Calculated properties

- rhabdophane-type NdO<sub>4</sub>P(21-30), terminated by O (out of Nd<sub>2</sub>P<sub>2</sub>O<sub>2</sub>) over NdPO<sub>3</sub> (out of NdPO<sub>6</sub>), O, NdPO<sub>2</sub> (out of Nd<sub>2</sub>P<sub>2</sub>O<sub>2</sub>), O, NdPO<sub>5</sub> (out of NdPO<sub>6</sub>) and O, from the bulk band edges: r2SCAN meta-GGA (remark: 4f levels left out) surface electron affinity 1.8 eV
- Ag<sub>2</sub>Ga<sub>13</sub> in R-3m, #166: r2SCAN meta-GGA Ag-4d N(E<sub>F</sub>) per eV per Ag atom 0.061, Ga-4s N(E<sub>F</sub>) per eV per Ga atom 0.080, Ga-4p N(E<sub>F</sub>) per eV per Ga atom 0.25
- Cl<sub>6</sub>HRbTc in P1, #1: r2SCAN+rVV10 electron occupation of the 4p subshell per rubidium atom 6.0, DOS-weighted average of E − E<sub>VBM</sub> over occupied Rb 4p states -9.31 eV, electron occupation of the 4d subshell per technetium atom 5.1, DOS-weighted average of E − E<sub>VBM</sub> over occupied Tc 4d states -2.93 eV, electron occupation of the 1s subshell per hydrogen atom 0.5, DOS-weighted average of E − E<sub>VBM</sub> over occupied H 1s states -6.70 eV
- Br<sub>6</sub>K<sub>2</sub>Th in P2<sub>1</sub>/c, #14: r2SCAN+rVV10 cell volume per atom 36 Å^3/atom
- BiLaLuP in R3m, #160: r2SCAN meta-GGA volumetric mass density 8.087 g/cc, mean nearest-neighbour distance 2.963 Å, lattice constant a 4.290 Å, c lattice constant 21.40 Å, mean bond length between the P site and its 6 nearest neighbours 2.944 Å
- CeK<sub>4</sub>S<sub>8</sub>Y<sub>3</sub> in R-3m, #166: r2SCAN+rVV10 average QTAIM atomic volume of K 20.8 Å³, average QTAIM atomic volume of Ce 20.1 Å³, average QTAIM atomic volume of Y 14.7 Å³, average QTAIM atomic volume of S 33.8 Å³
- FePS in P2<sub>1</sub>/c, #14, small hole polaron: r2SCAN meta-GGA (remark: no self-trapped carrier was found) trapping energy 0.00 eV
- ClScSe in Pmmn, #59: QSGW with the vertex quasiparticle band gap from QSGW including vertex corrections 2.95 eV, minimum direct band gap from QSGW with vertex corrections 3.08 eV
- Ba<sub>2</sub>GeS<sub>5</sub> in Cm, #8: r2SCAN+rVV10 and r2SCAN hole Fröhlich coupling constant 3.67, hole-polaron binding energy E<sub>b</sub> 80 meV, mean energy of the longitudinal polar phonons 21 meV
- HfZnGaAl in Pmmm: r2SCAN meta-GGA resistivity–mean free path product along the worst axis 14.8 ×10⁻¹⁶ Ω m²
- Pb4Zr3TiO12 in Cm: r2SCAN meta-GGA α<sub>e</sub> 1.74, electron polaron binding energy 108 meV, conduction-band polaron mass 0.70 m₀, hole Fröhlich coupling constant 2.45, hole-polaron binding energy E<sub>b</sub> 154 meV, m<sub>pol</sub> (holes) 1.6 m₀
- AgSb2TeSe3 in R-3m: r2SCAN+rVV10 single-crystal elastic constant C11 76.6 GPa, single-crystal elastic constant C12 51.6 GPa, single-crystal elastic constant C13 43.4 GPa, single-crystal elastic constant C33 68.8 GPa, single-crystal elastic constant C44 6.7 GPa, single-crystal elastic constant C14 3.9 GPa
- BaCu<sub>2</sub>S<sub>3</sub>SeSn in P1, #1: PBEsol+D3(BJ) (remark: doubtful: it includes the strain energy of another functional's geometry) ΔH<sub>f</sub> -0.8 eV/atom
- Se<sub>2</sub>Te in P2<sub>1</sub>, #4: r2SCAN+SOC valence-band spin splitting Δ<sub>v</sub> 85 meV, conduction band spin-splitting energy 83 meV
- Cu<sub>2</sub>O<sub>3</sub> in Cmmm, #65: r2SCAN meta-GGA (remark: may be too low, without LO-TO splitting) phonon cutoff frequency 752 cm^-1
- Ru<sub>6</sub>V<sub>5</sub>Zn in Cmmm, #65: r2SCAN meta-GGA resistivity–mean free path product along the worst axis 18.7 ×10⁻¹⁶ Ω m², transport spin polarization 15 %
- Ba<sub>4</sub>Ir<sub>3</sub>O<sub>12</sub>Y in C2/m, #12: r2SCAN meta-GGA (remark: has imaginary modes) phonon ω<sub>min</sub> (imaginary modes negative) -87 cm^-1
- Pnma BaSi2O5(100) on F-43m ZnS(111)A: r2SCAN+rVV10 with HSE06 band edges VBO (BaSi<sub>2</sub>O<sub>5</sub> relative to ZnS) -1.62 eV, CBO (BaSi<sub>2</sub>O<sub>5</sub> relative to ZnS) 1.65 eV
- CeNi in Cmcm, #63: r2SCAN meta-GGA bulk modulus B<sub>0</sub> 55 GPa; vs lab value: bulk modulus 22 GPa (powder, 298 K, X-ray diffraction in a diamond anvil cell)
- AgNbS3 in Cmcm, at 300 K: r2SCAN meta-GGA percentage ratio of third-order to harmonic forces under classical thermal sampling 15, 100 × τ<sub>4ph</sub>⁻¹/τ<sub>total</sub>⁻¹ for heat-carrying modes 25, Wigner coherence term as a percentage of total κ<sub>L</sub> 4
- monoclinic Pt<sub>5</sub>Se<sub>4</sub>(10-2) on top of orthorhombic Fe<sub>3</sub>C(010): r2SCAN+rVV10 W<sub>sep</sub> 2.60 J m⁻², shortest nearest-neighbour distance across the interface 2.36 Å, contact potential difference (CPD) 0.88 eV
- BMg<sub>2</sub>NbO<sub>6</sub> in Pnma, #62: HSE06 hybrid DFT calculated direct band gap 5.47 eV, calculated E<sub>g</sub>^SOC 5.33 eV
- AlMnNi<sub>6</sub> in P4/mmm, #123: r2SCAN meta-GGA d(log moment)/d(log volume) 0.74, bulk modulus of elasticity 192 GPa
- LaTaIr2Al in I-4m2: r2SCAN meta-GGA electron occupation of the 5d subshell per iridium atom 8.0, occupied Ir 5d band center relative to the Fermi level -3.33 eV, electron occupation of the 3p subshell per aluminum atom 2.2, occupied Al 3p band center relative to the Fermi level -3.57 eV